{"compound": "CsLaS₂O₈", "space_group": "P2₁/c, monoclinic", "method": "r2SCAN", "mass density [g/cm³]": 4.07, "decomposition energy (negative if stable) [meV per atom]": -45, "atomisation energy per atom [eV/atom]": 5.07, "observed": "density = 4.19 g/cm³ (monoclinic)"}
{"compound": "MgTl₂S₂", "space_group": "Ibam, orthorhombic", "method": "r2SCAN+rVV10", "volume [A^3/atom]": 27}
{"compound": "B₂NP", "space_group": "P3m1, trigonal", "system": "at 4.5 gigapascals", "method": "r2SCAN", "volume [A^3/atom]": 9}
{"compound": "VCsF₆", "space_group": "R3̄, rhombohedral", "method": "r2SCAN+U", "mass density [g/cm³]": 3.64, "decomposition energy (negative if stable) [meV per atom]": -150}
{"compound": "GaInSSe", "space_group": "R3m, rhombohedral", "system": "2D sheet, 2-layer stack", "method": "SevenNet-0+D3(BJ) (machine-learned potential)", "cleavage energy Ecl [J m⁻²]": 0.3}
{"compound": "L10 NiZn", "space_group": "P4/mmm", "system": "(110) surface, 9.6 Å film", "method": "vdW-DF2", "density of electronic states g(E) within roughly 0.2 eV on either side of the Fermi level [states/eV per atom]": 0.434}
{"compound": "PdCs₃H₃", "space_group": "P4/mmm, tetragonal", "method": "HSE06", "computed band-gap energy [eV]": 1.9}
{"compound": "AlIn₂N₃", "space_group": "P3̄m1, trigonal", "system": "[0001] axis strained by +2.4%, remaining dimensions unchanged", "method": "PBEsol", "CBM effective mass [m_e]": 0.12}
{"compound": "NbZrN", "space_group": "P3m1, trigonal", "system": "constrained to the ZrWN lattice", "method": "PBEsol", "ρλ perpendicular to the c-axis [10⁻¹⁶ Ω m²]": 24.07, "ρλ product along [001] [10⁻¹⁶ Ω m²]": 19.36}
{"compound": "Al₂Ga₄N₅Sb", "space_group": "P3m1, trigonal", "method": "SevenNet-0 (machine-learned potential)", "incompressibility [GPa]": 87}
{"compound": "USb₂O₆", "space_group": "C2/m, monoclinic", "method": "r2SCAN+rVV10", "CBM effective mass [m_e]": 15.72}
{"compound": "L12 TaCo3", "space_group": "Pm-3m", "method": "PBEsol", "volume [A^3/atom]": 12, "observed": "volume = 12.36 Å³/atom (diffraction)"}
{"compound": "MnCuF₄", "space_group": "C2/m, monoclinic", "method": "r2SCAN+U", "mass density [g/cm³]": 4.38, "decomposition energy (negative if stable) [meV per atom]": -5}
{"compound": "Na2YInO4", "space_group": "C2/m", "method": "r2SCAN", "net spin moment [Bohr magnetons per atom]": 0.0}
{"compound": "MoWN₂", "space_group": "Pmm2, orthorhombic", "method": "PBE", "incompressibility [GPa]": 355}
{"compound": "MnFeF5·2H2O", "space_group": "Imma", "method": "r2SCAN+U", "computed band-gap energy [eV]": 1.6}
{"compound": "KCaAs", "space_group": "P63/mmc", "method": "HSEsol", "net spin moment [Bohr magnetons per atom]": 0.0}
{"compound": "distorted rutile MoO₂", "method": "r2SCAN", "mass density [g/cm³]": 6.50, "atomisation energy per atom [eV/atom]": 5.84, "density of states at the Fermi level [per eV per atom]": 0.197, "observed": "density = 6.47 g/cm³ (distorted rutile), cohesive energy = 5.9898 eV per atom (monoclinic, 0 K)"}
{"compound": "Ir₄Os₄Co", "space_group": "I4/mmm, tetragonal", "method": "PBE", "volume [A^3/atom]": 14}
{"compound": "MgTiIr2", "space_group": "Fm-3m", "method": "LDA", "E_f [eV/atom]": -0.8}
{"compound": "PdRbH₃", "space_group": "I4/mcm, tetragonal", "method": "r2SCAN", "net spin moment [Bohr magnetons per atom]": 0.0}
{"compound": "NaCl", "system": "-0.8% [110] uniaxial strain", "method": "PBEsol", "frequency of the lowest Γ-point optical mode (negative values denote imaginary frequencies) [cm⁻¹]": 170.5}
{"compound": "Cs3InH6", "space_group": "R-3m", "method": "r2SCAN", "E_f [eV/atom]": -0.2}
{"compound": "bct In", "method": "r2SCAN", "density of electronic states g(E) within roughly 0.4 eV on either side of the Fermi level [states/eV per atom]": 0.413}